Simulation summary

Q: What does r2SCAN meta-GGA give for monoclinic Eu2Y2Se5 (C2/m, No. 12) (remark: the magnetic order is undecided)?
A: The site magnetic moment (max.) is 6.81 μB, the saturation magnetization is 0.63 T, the absolute spin polarisation at the Fermi level is 95 % and the energy gain of the FM state over the most stable alternative spin configuration is 0.0 meV per magnetic atom.

Task: estimate the r²SCAN+U result for Cs2FeAlO4 (F-43m).
Answer: site magnetic moment (max.) 3.78 μB, saturation magnetization 0.00 T and energy gain of the FM state over the most stable alternative spin configuration -11.4 meV per magnetic atom

Q: What does r2SCAN meta-GGA give for orthorhombic TiZnSn6 (Aea2, No. 41) (remark: the magnetic order is undecided)?
A: The site magnetic moment (max.) is 0.59 μB, the saturation magnetization is 0.00 T, the absolute spin polarisation at the Fermi level is 0.00 % and the energy gain of the FM state over the most stable alternative spin configuration is -1 meV per magnetic atom.

Task: estimate the r2SCAN meta-GGA result for RbCrTiO4 (P21/m).
Answer: site magnetic moment (max.) 2.38 μB, saturation magnetization 0.00 T and energy gain of the FM state over the most stable alternative spin configuration -8 meV per magnetic atom

Task: estimate the r2SCAN meta-GGA result for K3IrO5 (P1).
Answer: site magnetic moment (max.) 0.61 μB, saturation magnetization 0.00 T and energy gain of the FM state over the most stable alternative spin configuration -6 meV per magnetic atom

Q: What does HSE06 hybrid DFT give for GdInO3 (P63cm) (remark: the magnetic order is undecided)?
A: The site magnetic moment (max.) is 6.89 μB, the saturation magnetization is 0.38 T and the energy gain of the FM state over the most stable alternative spin configuration is -2 meV per magnetic atom.

Task: estimate the r²SCAN+U result for KNaFeGeO4 (I-4) (remark: the magnetic order is undecided).
Answer: site magnetic moment (max.) 3.38 μB, saturation magnetization 0.42 T and energy gain of the FM state over the most stable alternative spin configuration 0.0 meV per magnetic atom

Q: What does r²SCAN+rVV10 give for hexagonal Ba3Ca2As3 (P63/mcm, No. 193) (remark: the magnetic order is undecided)?
A: The site magnetic moment (max.) is 0.07 μB and the saturation magnetization is 0.05 T.

Q: What does r2SCAN meta-GGA give for monoclinic Eu2SiO4?
A: The site magnetic moment (max.) is 6.73 μB and the energy gain of the FM state over the most stable alternative spin configuration is 7 meV per magnetic atom.
In the lab, it shows an ordered moment of 6.45 μB (for Eu, saturation magnetization per Eu ion).

Task: estimate the r²SCAN+rVV10 result for monoclinic Tc2SBr2Cl4 (C2/m, No. 12).
Answer: site magnetic moment (max.) 1.28 μB, saturation magnetization 0.00 T, absolute spin polarisation at the Fermi level 0.00 % and energy gain of the FM state over the most stable alternative spin configuration -124 meV per magnetic atom

Task: estimate the r2SCAN meta-GGA result for Co2MnAl (Fm-3m).
Answer: site magnetic moment (max.) 2.86 μB, saturation magnetization 1.06 T, absolute spin polarisation at the Fermi level 37 % and energy gain of the FM state over the most stable alternative spin configuration 40 meV per magnetic atom
Experiment gives it a saturation magnetisation of 0.988 T (bulk).

Q: What does r2SCAN meta-GGA give for orthorhombic CrNi2Ir (Pmmn, No. 59)?
A: The site magnetic moment (max.) is 2.43 μB, the saturation magnetization is 0.00 T, the absolute spin polarisation at the Fermi level is 0.00 % and the energy gain of the FM state over the most stable alternative spin configuration is -7 meV per magnetic atom.

Q: What does r2SCAN meta-GGA give for orthorhombic BaCrO3 (Pnma, No. 62) (remark: the magnetic order is undecided)?
A: The site magnetic moment (max.) is 1.52 μB, the saturation magnetization is 0.29 T and the energy gain of the FM state over the most stable alternative spin configuration is 0.0 meV per magnetic atom.

Q: What does r2SCAN meta-GGA give for tetragonal Rb2FeAl3 (P4/nmm, No. 129)?
A: The site magnetic moment (max.) is 1.64 μB, the saturation magnetization is 0.00 T, the absolute spin polarisation at the Fermi level is 0.00 % and the energy gain of the FM state over the most stable alternative spin configuration is -32 meV per magnetic atom.

Task: estimate the r2SCAN meta-GGA result for CmPS3 (P21/m) (remark: the magnetic order is undecided).
Answer: site magnetic moment (max.) 6.77 μB, saturation magnetization 0.79 T and energy gain of the FM state over the most stable alternative spin configuration 0.0 meV per magnetic atom

Q: What does r2SCAN meta-GGA give for tetragonal W2Co (P42/mnm, No. 136)?
A: The site magnetic moment (max.) is 1.62 μB, the saturation magnetization is 0.45 T, the absolute spin polarisation at the Fermi level is 11 % and the energy gain of the FM state over the most stable alternative spin configuration is 6 meV per magnetic atom.